When LaOF (R-3m) is measured, the formation enthalpy is -1211 kJ/mol, or -4.184 eV/atom (powder, 298 K, oxide melt drop solution calorimetry).
Q: What does HSE06 give for rhombohedral LaOF (R-3m, No. 166)?
A: The formation energy from the elements is -4.0 eV per atom.

Task: estimate the r²SCAN result for ZrCaF6 (P2_1/m, No. 11) (no spin).
Answer: formation energy from the elements -4.1 eV per atom

Q: What does r²SCAN give for NbScGe (I4/mmm, No. 139)?
A: The formation energy from the elements is -0.7 eV per atom.

Task: estimate the r²SCAN result for Cr5Na4O10 (C2/m, No. 12).
Answer: formation energy from the elements -2.3 eV per atom

Task: estimate the r²SCAN result for Au3MgTh6 (P6_3mc, No. 186) (no spin).
Answer: formation energy from the elements -0.3 eV per atom

Task: estimate the r²SCAN+rVV10 result for Na2CsBP2 (R-3m, No. 166).
Answer: formation energy from the elements -0.5 eV per atom

Task: estimate the r²SCAN result for TiPbSe3 (P4mm, No. 99).
Answer: formation energy from the elements -0.9 eV per atom

Task: estimate the r²SCAN result for Pt5U (F-43m, No. 216).
Answer: formation energy from the elements -0.6 eV per atom

Q: What does MS2 give for PtZrS2Se2 (Pm, No. 6) (remark: doubtful: it includes the strain energy of another functional's geometry)?
A: The formation energy from the elements is -0.9 eV per atom.

Q: What does r²SCAN+rVV10 give for B1 HoSb?
A: The formation energy from the elements is -1.4 eV per atom.

Q: What does r²SCAN+U give for Cr2FeO7 (C2, No. 5)?
A: The formation energy from the elements is -1.6 eV per atom.

Task: estimate the r²SCAN+rVV10 result for ScAgSe2 (P-3m1, No. 164).
Answer: formation energy from the elements -1.3 eV per atom